First-principles data

formula	symmetry	system	theory	remark	result	experimental value
InPd3Sr2Ge4	P-4m2	-	r²SCAN	-	stiffness matrix element C11 125 GPa; stiffness matrix element C12 50.6 GPa; stiffness matrix element C13 69.2 GPa; stiffness matrix element C33 131 GPa; stiffness matrix element C44 36.9 GPa; stiffness matrix element C66 22.2 GPa	-
InZn2CuSe4	I-42m	Al on the Zn site (Al_Zn), in the growth that favours it most	r2SCAN with HSE06 band edges	-	formation energy at the VBM for charge state +1 -0.62 eV; formation energy at the VBM for charge state 0 0.80 eV	-
RhCoV2Ge2	Pm	-	r²SCAN	-	pressure coefficient of the band gap dE_g/dP -0.9 meV/GPa; theoretical dE_g/d ln V 0.18 eV; theoretical direct-gap volume deformation potential a_V 0.18 eV; bulk modulus (K) 189 GPa	-
GaAl2N3	Immm	at 6 GPa	r²SCAN	-	cell volume per atom 8.4 Å^3/atom	-
Al4In2As5Sb	P3m1	at 2 GPa	r²SCAN	-	cell volume per atom 25.0 Å^3/atom	-
Zn2CdGe3As2P4	I-42d	-	HSE06	-	theoretical VBM–CBM gap 1.58 eV	-
L10 PtCo	P4/mmm	+4.5% biaxial strain in the (001) plane	MEAM (force field)	-	cell volume per atom 13.9 Å^3/atom	unstrained PtCo (P4/mmm): volume = 13.34 Å³/atom (diffraction)
Cu2TmGdO4	P-3m1	-	r2SCAN shifted to the HSE06 gap	-	index of refraction at 589 nm for light polarized perpendicular to the c-axis 2.23; refractive index along the c axis at 589 nm 2.05	-
Gd2O2(CO3)	Cmcm	-	HSE06	-	theoretical VBM–CBM gap 5.84 eV	-
ordered MnFeNiGa0.5Al0.5	P-4m2	-	r2SCAN + spin-orbit coupling	-	orbital moment μ_L of Ni for b-axis magnetisation 0.024 μ_B; orbital magnetic moment of nickel with spins along the a axis 0.024 μ_B	-
Ag2Al2S2TeSe	P1	-	PET-OMAD-S (machine-learned potential)	-	cell volume per atom 23.6 Å^3/atom	-
Ta4LaN6	Cmcm	-	r²SCAN	-	EFG V_zz (La) -8.75 ×10²¹ V/m²; EFG asymmetry (La) 0.68; unsigned quadrupole coupling constant (QCC) of La 43.6 MHz; highest ν_NQR(La) 8.88 MHz	-
C13H10BF2N3	Cc	-	r2SCAN+rVV10 shifted to the HSE06 gap	-	RI at 589 nm (24° from the c axis) 1.67; index of refraction for b-polarized light (589 nm) 2.83; index of refraction at 45° to the a-axis for a wavelength of 589 nm 3.02	-
Fe4K2O7	P-31m	-	r2SCAN+U, for its lowest face	-	E_surf 0.79 J m-2; surface ionisation energy (IE) for this crystal face 4.19 eV	-
NiCu3	Cmmm	(110) surface, ending in NiCu over 2 Cu	r²SCAN	-	vacuum work function 4.99 eV	-
TiGaLiGeO6	Cm	-	r²SCAN	-	cell volume per atom 9.8 Å^3/atom	-
indium monobismuthide (InBi)	P4/nmm	-	PBEsol + spin-orbit coupling	-	(1/ρ)(dρ/dT) at 300 K 0.34 % per K; resistivity ρ at T = 77 K 18 micro-ohm cm; lowest 8 nm nanowire resistivity among the three axes at 300 K 120 micro-ohm cm; current-weighted MFP at 300 K 13 nm; Drude lifetime τ_D at T = 300 K 19 fs; Wiedemann–Franz estimate of κ_e at T = 300 K 9.4 W/m-K	-
ordered PbHgS1.75Se0.25	P3m1	-	r2SCANh	-	theoretical VBM–CBM gap 0.67 eV	-
Cr(110) deposited on spinel-type MgAl2O4(001)	-	-	r2SCAN+rVV10 with HSE06 band edges	-	n-type Schottky barrier 2.32 eV	-
potassium metatitanate (K2TiO3)	Cmcm	Ta on the Ti site (Ta_Ti)	r2SCAN with HSE06 band edges	further charges may be stable	charge-state transition level (0/+1) referenced to the VBM 3.78 eV; charge-state transition level (0/+1) under the CBM 1.41 eV	-
Cu8Sc3	C2/m	-	r²SCAN	-	interband imaginary permittivity ε″ at 3 eV 13; interband imaginary permittivity ε″ at 5 eV 9.1	-
α-aluminum(III) oxide	-	-	BLYP	-	stiffness matrix element C33 449 GPa; stiffness matrix element C44 120 GPa; stiffness matrix element C66 147 GPa	C33 = 501.9 GPa (sapphire, single crystal), C44 = 147 GPa (sapphire, single crystal), C66 = 167 GPa (trigonal, single crystal)
LaFe2H6	P6/mmm	(0001) surface	r²SCAN	-	vacuum work function 2.31 eV	-
cubic lanthanum sesquioxide	Ia-3	Y on the La site (Y_La), site 8a at 0 0 0, in the growth that favours it most	r2SCAN with HSE06 band edges	-	formation energy at the VBM for charge state +1 -0.29 eV; formation energy at the VBM for charge state 0 0.26 eV	-
cupric selenite (CuSeO3)	P2_1/c	-	r²SCAN	-	m_h* along b 7.9 m_0; m*_h,∥c 14 m_0; m_h* (⊥ bc plane) 26 m_0	-
BeAlVSiO8P	P3	-	r2SCAN+U	-	ρ 3.14 g/cm^3	-
La2Pd3AuGa4	P-4m2	-	r²SCAN	-	Drude plasma energy ħΩ_p 4.48 eV; v_F,rms 4.95 ×10⁵ m/s; interconnect figure of merit ρλ 12.6 ×10⁻¹⁶ Ω m²; minimum plasma energy ħω_p 3.26 eV; largest principal plasma frequency 4.98 eV; figure of merit ρλ along the optimal transport axis 9.98 ×10⁻¹⁶ Ω m²	-
AgCaF5	P-1	-	r²SCAN	-	theoretical minimum vertical gap between the valence and conduction bands 1.49 eV	-
Ac2NTeI	C2/m	-	mBEEF	doubtful	hole conductivity effective mass (directional harmonic mean) 0.984 m_0	-
In7MgBa2	P-4m2	-	r²SCAN	-	reflectivity for light of wavelength 450 nm 62 %; reflectivity for light of wavelength 550 nm 58 %; reflectivity for light of wavelength 633 nm 59 %; reflectivity for light of wavelength 650 nm 60 %	-
Sn3CuPd4La2	P-4m2	-	r²SCAN	-	average QTAIM charge of La 1.62 e; average QTAIM charge of Pd -0.88 e; average QTAIM charge of Cu -0.06 e; average QTAIM charge of Sn 0.12 e	-
HgSiSb2	I-42d	-	HSE06+D3	-	theoretical minimum vertical gap between the valence and conduction bands 0.44 eV; ρ 6.84 g/cm^3; E_compound − E_competing phases 135 meV/atom	-